Calculated properties

Calculations on TiNbAl4 (No. 38) with DFT (r2SCAN) yield a density ρ of 4.339 g/cc, an average nearest-neighbor distance of 2.713 Å, a lattice parameter a of 3.968 Å, a lattice constant b of 3.920 Å, a c-axis lattice parameter of 12.24 Å and an average distance from the Nb site to its 12 nearest neighbors of 2.845 Å. Calculations on CdSO4 (anhydrous cadmium sulfate) (No. 63) with DFT (r2SCAN) yield a vibrational free energy at 50 K of 87 meV/atom, a vibrational free energy at 100 K of 85 meV/atom, a vibrational free energy at 200 K of 73 meV/atom, a vibrational free energy at 298 K of 56 meV/atom, a vibrational free energy at 600 K of -31 meV/atom and a vibrational free energy at 1000 K of -198 meV/atom. With hybrid DFT (HSE06), we obtain for BaS2 (barium disulfide) (No. 71) a lowest Γ-point phonon frequency excluding acoustic modes (imaginary reported as negative) of 97.96 cm-1. With r2SCAN + SOC, we obtain for CsFe(CO3)2 (R-3) a magnetic anisotropy energy density of 0.024 MJ/m³ and an E_MAE of 0.022 meV per magnetic atom. Calculations on Sc3CuSiSe7 (No. 173) with PET-MAD-S 1.6+D3(BJ) (machine-learned potential) yield a V/N of 20.7 A^3/atom. Calculations on WRh (No. 51) with DFT (r2SCAN) yield a calculated energy gap including spin-orbit interaction of 0.00 eV. In the lab, WRh (phase not stated) shows a band gap of 0 eV (a metal, no gap). Calculations on CoPd3 (P4/mmm) with hybrid DFT (HSE06) yield a net spin moment of 0.79 Bohr magnetons per atom. When CoPd3 (alloy, Fm-3m) is measured, the saturation moment per atom is 0.85 μB (magnetic induction). With DFT (r2SCAN), we obtain for Ta3Zn4 (No. 139) an electronic DOS at the Fermi energy of 0.39 per eV per atom. Calculations on a Cr atom occupying a Zn lattice site (Cr_Zn) in wurtzite-stannite CZGeS (No. 31) with r2SCAN with HSE06 band edges yield a zero-phonon line energy E_ZPL for capture of an electron by the defect with charge +1 of 1.16 eV, a Franck–Condon shift for electron capture at charge +1 of 0.10 eV, an Eem (radiative e⁻ capture, initial charge +1) of 1.06 eV and a luminescence band width at 300 K for capture of an electron by the defect with charge +1 of 0.17 eV. With DFT (r2SCAN), we obtain for Sr5Al5Si (No. 187) an imaginary part of the interband dielectric function at 3 eV of 12 and an imaginary part of the interband dielectric function at 5 eV of 4.9. Calculations on LaTa2Ir2 (No. 139) with WC yield a calculated electronic band gap of 0.00 eV. Calculations on γ-LiV2O5 with r2SCAN+U yield a first-order pressure coefficient of the electronic gap of -4.0 meV/GPa, a calculated band gap volume deformation potential of 0.28 eV, a calculated dE_g^dir/d ln V of 0.24 eV, a logarithmic volume derivative of the magnetic moment of 0.07 and a B of 68.8 GPa. With DFT (r2SCAN), we obtain for La6NiAl2 (No. 189) an average La Bader charge of 0.74 e, an average Ni Bader charge of -1.62 e and an average Al Bader charge of -1.43 e. With isotropic Eliashberg theory in r2SCAN, we obtain for Pd3Bi5Te (P3m1) a r2SCAN superconducting transition temperature from isotropic Eliashberg theory of 0.4 K. Calculations on GdWO4Br (gadolinium bromide tungstate) (No. 2) with hybrid DFT (HSE06) yield a calculated min. direct gap of 3.96 eV and a calculated energy gap including spin-orbit interaction of 3.62 eV. Calculations on PbTe (lead monotelluride) (No. 221) with r2SCAN+rVV10 yield a 6s-projected electron count per Pb site in the occupied bands of 2.0, a centre of gravity of the occupied Pb 6s states with respect to the Fermi energy of -7.85 eV, a 6p-projected electron count per Pb site in the occupied bands of 1.7, a 5s-projected electron count per Te site in the occupied bands of 1.8, a centre of gravity of the occupied Te 5s states with respect to the Fermi energy of -10.58 eV and a 5p-projected electron count per Te site in the occupied bands of 4.4. With DFT (r2SCAN), we obtain for Nb6Al7 (No. 166) an average Bader volume of Nb of 17.9 Å3 and an average Bader volume of Al of 14.9 Å3. With HSE06 + SOC, we obtain for the In0.1875Al0.6875Ga0.125Sb/InAs1−xSbx (x = 0.25) interface on InAs0.75Sb0.25(110) a ΔEc (InAs0.75Sb0.25 relative to In0.1875Al0.6875Ga0.125Sb) of -1.39 eV, a ΔEv (In0.1875Al0.6875Ga0.125Sb relative to InAs0.75Sb0.25) of 0.119 eV, a calculated energy gap of In0.1875Al0.6875Ga0.125Sb of 1.32 eV and a calculated energy gap of InAs0.75Sb0.25 of 0.0503 eV. With DFT (r2SCAN), we obtain for Mg2Ag3Al2 (No. 12) a V/N of 17.4 A^3/atom. With r2SCAN+rVV10, we obtain for La4BiTe3 (No. 166) a nearest-neighbour bond length d(La–Te) of 3.23 Å and a nearest-neighbour bond length d(La–Bi) of 3.26 Å. With SevenNet-0 (machine-learned potential), we obtain for Hf2IrSi2 (No. 71) a bulk elastic modulus of 180 GPa. Calculations on Ba4SrCl10 (I4/m) with hybrid DFT (HSE06) yield a calculated electronic band gap of 6.79 eV. Calculations on LaCdSbS (No. 166) with MACE-MPA-0 (machine-learned potential) yield an arithmetic mean of the Voigt and Reuss shear moduli of 9.87 GPa, an E_VRH of 27.68 GPa, a single-crystal elastic constant C11 of 73.15 GPa, a single-crystal elastic constant C12 of 46.77 GPa, a single-crystal elastic constant C13 of 29.24 GPa and a single-crystal elastic constant C33 of 69.39 GPa. Calculations on Cd4SeSTe2 (No. 39) with DFT (PBEsol) yield an enthalpy of formation of -0.47 eV/atom. Calculations on GdCrCl6 (No. 5) with r2SCAN+U+rVV10 yield an E_VBM − E_VBM(opposite spin) of 0.23 eV and an opposite-spin CBM relative to the overall CBM of 1.12 eV. Calculations on Cs2KUS4 (No. 10) with r2SCAN+rVV10 yield a largest on-site spin moment (sphere-integrated) of 1.18 Bohr magnetons. With DFT (r2SCAN), we obtain for a neutral B vacancy in Sr5(BO3)3F (Pnma) (site 4c at 0.22 0.25 0.61, B-rich) a formation enthalpy of 9.09 eV. With DFT (r2SCAN), we obtain for PtSbS (No. 198) (at 6 gigapascals) a N(E) within ~0.4 eV of EF of 0.392 states/eV per atom. Calculations on the (10-10) facet of BaCa2H5F (No. 189) with DFT (r2SCAN) yield a surface ionisation energy of 5.13 eV. Calculations on RuP3O9 (No. 15) with DFT (r2SCAN) yield a net spin moment of 0.00 Bohr magnetons per atom. Calculations on LaCu2Si (No. 194) with DFT (r2SCAN) yield a magnitude of e²qQ/h at the Cu site of 23.3 MHz and a Cu NQR frequency ν_NQR (highest line) of 11.7 MHz. With hybrid DFT (HSE06), we obtain for ordered Mg0.75Zn0.25Te (No. 121) a calculated min. direct gap of 3.00 eV.